Formula, Symmetry, expt., Theory, Remark, Spin moment per Fe atom [μ_B]
β-FeB, Pnma, "ordered moment 1.1 μB (for Fe, 4 K, magnetisation)", hybrid DFT (HSE06), -, 2.99
β-FeSe, P4/nmm, -, r²SCANh, -, 3.28
filled skutterudite Fe₄PrP₁₂, -, -, r²SCAN+D4, 4f moments left out, 0.00